| formula | space group | system | theory | remark | result | experiment |
|---|---|---|---|---|---|---|
| C1 Si1 | I4/mmm, No. 139 | biaxially strained by +2% in the (001) plane | vdW-DF-cx | doubtful | density of states within about 0.4 eV of the Fermi energy 0.132 states/eV per atom | - |
| Na3ZnO(PO4) | P21 | - | r2SCAN meta-GGA | - | E_form -2.15 eV per atom | - |
| TiCl4 (titanium chloride) | P2/c, No. 13 | - | PBE+D3(BJ) | - | E_form -1.68 eV per atom | - |
| tetragonal perovskite SrZrO3 | - | - | r2SCAN meta-GGA | - | ε_s 44.8 | SrZrO3 (Pnma): static permittivity = 30 (ceramic, at 7 GHz) |
| rock-salt HfC | Fm-3m | at 4 GPa | r2SCAN meta-GGA | - | density of states within about 0.2 eV of the Fermi energy 0.120 states/eV per atom | - |
| D022 VAl3 | I4/mmm | (100) surface, 9.4 Å film | PW91 | doubtful: it includes the strain energy of another functional's geometry | E_surf 1.85 J/m² | - |
| La1 O9 P3 | C2/m, No. 12 | - | a learned potential, harmonic, on a structure that the potential relaxed and DFT didn't | - | wavenumber of the lowest-lying q = 0 optical phonon computed with an ML potential (negative for an unstable mode) -30 cm⁻¹; highest Γ-point phonon frequency without LO-TO splitting (machine-learning potential) 1288 cm⁻¹; lowest vibrational wavenumber among modes that double the unit cell (machine-learned force field, negative when imaginary) -37 cm⁻¹; largest imaginary phonon frequency from a machine-learning potential (given as negative, 0 if none) -39 cm⁻¹; upper limit of the phonon spectrum predicted by an ML potential 1380 cm⁻¹ | - |
| epsilon-CoSi | - | under biaxial strain of -1.5% in the (001) plane | DFT (PBEsol) | - | lowest optical phonon frequency at Γ (imaginary shown as negative) 206.5 cm⁻¹ | - |
| B2 C2 Sr1 | P4/mbm, No. 127 | (001)-oriented surface | r2SCAN meta-GGA | - | work function φ 1.96 eV | - |
| rhombohedral YOF | - | - | HSE06 hybrid DFT | - | calculated smallest direct gap 6.65 eV; ρ 5.24 g/cc; E_hull (compound itself excluded from the hull) 10 meV atom⁻¹ | band gap = 7.2 eV (powder), density = 5.23 g/cm³ (rhombohedral, powder, X-ray density, X-ray diffraction) |
| V2RuB2 (vanadium ruthenium boride) | Cmmm, No. 65 | - | r2SCAN meta-GGA | - | E_form -0.72 eV per atom | - |
| SrAl2P2 | P63/mmc | - | HSE06 hybrid DFT | - | calculated smallest direct gap 2.06 eV; ρ 2.98 g/cc; E_hull (compound itself excluded from the hull) 43 meV atom⁻¹ | - |
| intermetallic MgCu2 | Fd-3m, No. 227 | - | DFT (PBEsol) | - | density of states within about 0.2 eV of the Fermi energy 0.411 states/eV per atom; shear modulus (VRH average) 49.19 GPa; Young's modulus E in the Hill approximation 127.6 GPa; elastic stiffness c11 153.4 GPa; elastic stiffness c12 80.64 GPa; elastic stiffness c44 60.20 GPa | shear modulus = 36 GPa (Voigt average from measured stiffnesses), C11 = 125 GPa, C12 = 71.7 GPa, C44 = 42.3 GPa |
| Tl2Cd3Te4 (thallium cadmium telluride) | I-42d, No. 122 | - | r²SCAN+rVV10 | - | E_form -0.33 eV per atom | - |
| intermetallic LuTl3 | Pm-3m, No. 221 | - | PET-OMAD-S (machine-learned potential) | - | lowest optical phonon frequency at Γ (imaginary shown as negative) 54.66 cm⁻¹ | - |
| ordered GaSe0.5S0.5 | P3m1, No. 156 | nanosheet, thickness of 3 layers | PBEsol+D3(BJ) | - | energy of cleavage 0.47 J/m² | - |
| bcc Mo | - | (111)-oriented surface, 9.9 Å thick | DFT (PBE) | - | density of states within about 0.2 eV of the Fermi energy 0.737 states/eV per atom | - |
| RbAuH2 | P63/mmc | - | an optimally tuned hybrid (PBE-based, with a spin-orbit correction) | - | calculated difference between the minimum direct gap and the fundamental gap with the optimally tuned hybrid functional 0.00 eV | - |
| Os4Be2Si3 (osmium beryllium silicide) | I4/mmm, No. 139 | - | r2SCAN meta-GGA | - | ρ 13.43 g/cc; E_hull (compound itself excluded from the hull) 139 meV atom⁻¹; cohesive energy 6.30 eV per atom; density of states at the Fermi energy 0.40 per eV per atom | - |
| intermetallic ScWRe | Imma, No. 74 | - | r2SCAN meta-GGA | - | ρ 12.95 g/cc; E_hull (compound itself excluded from the hull) -4 meV atom⁻¹; cohesive energy 6.71 eV per atom; density of states at the Fermi energy 0.55 per eV per atom | - |
| KCdAs (potassium cadmium arsenide) | P4/nmm, No. 129 | - | HSEsol | - | calculated smallest direct gap 0.80 eV; ρ 4.69 g/cc; E_hull (compound itself excluded from the hull) -109 meV atom⁻¹ | - |
| B3 BeTe | - | uniaxially strained by +2% along [111] | RPBE+D3 | - | CBM effective mass 0.29 m0 | - |
| Sr2NiTaO6 | Fm-3m | - | r²SCAN+U | - | ρ 7.00 g/cc; density of states at the Fermi energy 0.124 per eV per atom | - |
| CrFe5N2 | C2 | - | DFT (PBE) | - | E_form -0.09 eV per atom | - |